Computed values

Q: What does r2SCAN meta-GGA give for MgTa2O6 (Pbcn, #60) (temperature: 600 K)?
A: The third-order force as a percentage of the second-order force for classical thermal displacements is 20, the four-phonon percentage of the total scattering rate of heat-carrying phonons is 6 and the percentage contribution of tunneling to thermal conductivity is 20.

Task: estimate the r2SCAN+rVV10 result for Sc2OsRh (Fm-3m, #225).
Answer: ρ 9.76 g cm⁻³, energy relative to the most stable decomposition products 19 meV per atom, cohesive energy (E_coh) 6.44 eV/atom and electronic DOS g(EF) 0.47 per eV per atom

Task: estimate the r2SCAN meta-GGA result for MgZr6O12 (R-3, #148).
Answer: density of states at the Fermi level 0.20 per eV per atom

Q: What does r2SCAN+rVV10 give for RbKGeTeSe2 (C2/m, #12)?
A: The nearest-neighbour Ge–Se distance is 2.31 angstrom, the nearest-neighbour Ge–Te distance is 2.64 angstrom, the nearest-neighbour K–Se distance is 3.32 angstrom and the nearest-neighbour Rb–Se distance is 3.38 angstrom.

Task: estimate the r2SCAN meta-GGA result for Ba5LaO6 (C2/m, #12).
Answer: shear elastic modulus 39.8 GPa, Young's modulus (Y) 103 GPa, negative ratio of transverse to axial strain 0.29, ρ 6.25 g cm⁻³, incompressibility K 80.8 GPa and elastic anisotropy (universal index) 0.02

Task: estimate the r2SCAN meta-GGA result for ZrRuPdSi2 (I-4m2, #119).
Answer: N(E) within ~0.2 eV of EF 0.395 states/eV per atom, free-carrier plasma energy averaged over all directions 4.861 eV, unscreened plasma energy in the basal plane 4.170 eV, Drude plasma frequency for light polarized along c 6.010 eV, direction-averaged ρλ 13.01 10⁻¹⁶ Ω m² and ρ0λ within the basal plane 16.68 10⁻¹⁶ Ω m²

Task: estimate the r2SCAN+U result for K2MnU3O11 (R-3c) (at 300 K).
Answer: 50% thermal conductivity accumulation frequency 53 cm^-1 and 90% thermal conductivity accumulation frequency 427 cm^-1

Task: estimate the r2SCAN meta-GGA result for U2SbN2 (I4/mmm, #139).
Answer: μ0M 0.37 T and P(EF) 98 %

Task: estimate the r2SCAN meta-GGA result for CuSiAsS (R3m, #160).
Answer: ω_max 579 cm^-1, highest zone-center longitudinal optical phonon frequency 577 cm^-1, mean vibrational frequency 236 cm^-1, first-moment Debye temperature 453 K, largest phonon band gap 122 cm^-1 and phonon zero-point energy EZP 43.9 meV per atom

Task: estimate the r2SCAN+rVV10 with HSE06 band edges result for strontium on the silver site in AgInTeS (Cc, #9) (in the growth regime where the defect forms most readily).
Answer: formation energy (charge +1, Fermi level at VBM) 0.62 eV, formation energy (charge 0, Fermi level at VBM) 1.76 eV and formation energy (charge -1, Fermi level at VBM) 3.56 eV

Q: What does r2SCAN meta-GGA give for Zr2SnC MAX phase (P63/mmc)?
A: The shear elastic modulus is 87 GPa and the Young's modulus (Y) is 215 GPa.
In the lab, it shows a Young's modulus of 178 GPa.

Task: estimate the r2SCAN meta-GGA result for HfZr2NbN4 (P2/m, #10).
Answer: ΔEf -1.73 eV/atom

Task: estimate the r2SCAN+rVV10 result for C24H24Cl6Sb (P-1, #2).
Answer: interband imaginary permittivity ε″ at 0.5 eV 0.00, interband imaginary permittivity ε″ at 0.75 eV 0.01, interband imaginary permittivity ε″ at 1 eV 0.04, interband imaginary permittivity ε″ at 1.25 eV 0.02, interband imaginary permittivity ε″ at 1.5 eV 0.05 and interband imaginary permittivity ε″ at 2 eV 2.6

Q: What does HSE06 hybrid DFT give for HgMnTe2 (P3m1, #156) (using the HgZnTe2 cell parameters) (remark: doubtful)?
A: The calculated bandgap is 0.78 eV.

Task: estimate the MS-B86bl result for Nb3WAl2B2 (P3m1, #156).
Answer: ΔEf -0.38 eV/atom

Q: What does r2SCAN meta-GGA give for SrPtGeSi (Cmcm)?
A: The plasma frequency is 4.69 eV, the r.m.s. Fermi speed is 6.73 ×10⁵ m/s, the ρ0 × λ is 15.9 ×10⁻¹⁶ Ω m², the lowest Drude plasma frequency is 2.80 eV, the max. plasma freq. is 5.88 eV and the figure of merit ρλ along the optimal transport axis is 10.1 ×10⁻¹⁶ Ω m².

Task: estimate the r2SCAN+U result for CoSn2O5 (Cmcm).
Answer: effective mass of electrons 0.29 m₀

Task: estimate the HSE06 hybrid DFT result for a copper interstitial in low-temperature Ag7PS6 argyrodite.
Answer: E(+/0) - E_VBM 1.95 eV and E_CBM - E(+/0) 0.01 eV

Task: estimate the r2SCAN meta-GGA result for CsNaH2 (P4/nmm).
Answer: energy above hull (E_hull) 2 meV per atom, cohesive energy (E_coh) 1.88 eV/atom and ρ 2.91 g cm⁻³

Task: estimate the r2SCAN meta-GGA result for KLiZnP2O7 (Pmc21, #26).
Answer: 3p-projected electron count per K site in the occupied bands 6.0, centre of gravity of the occupied K 3p states with respect to the top of the valence band -11.30 eV, 3d-projected electron count per Zn site in the occupied bands 9.9, centre of gravity of the occupied Zn 3d states with respect to the top of the valence band -3.89 eV, 3p-projected electron count per P site in the occupied bands 1.1 and centre of gravity of the occupied P 3p states with respect to the top of the valence band -5.04 eV

Q: What does HSE06 hybrid DFT give for NaLa2PaN4 (Fmm2, #42)?
A: The calculated Eg (direct) is 1.38 eV, the calculated E_gap with SO coupling is 1.06 eV and the calculated SOC-corrected minimum direct gap is 1.18 eV.

Q: What does r2SCAN meta-GGA give for La2ScCrS6 (P21/c, #14) (temperature: 300 K)?
A: The lattice thermal conductivity along the a axis is 2.3 W/m-K, the κph ∥ b is 2.9 W/m-K and the lattice thermal conductivity κl in the c direction is 2.9 W/m-K.

Q: What does the RPA on formation and cohesion (on r2SCAN's orbitals) give for NaSrYH6 (P3)?
A: The atomisation energy per atom within the random phase approximation (RPA) is 2.90 eV/atom and the RPA energy of formation ΔEf is -0.59 eV/atom.

Q: What does r2SCAN + spin-orbit coupling give for n-type carriers in Ba3MoO6 (P21/c, #14)?
A: The thermopower S with 1e+18 carriers/cm³ at 600 K is -669 μV K⁻¹, the thermopower S with 1e+19 carriers/cm³ at 600 K is -472 μV K⁻¹, the thermopower S with 1e+20 carriers/cm³ at 600 K is -280 μV K⁻¹ and the thermopower S with 1e+21 carriers/cm³ at 600 K is -111 μV K⁻¹.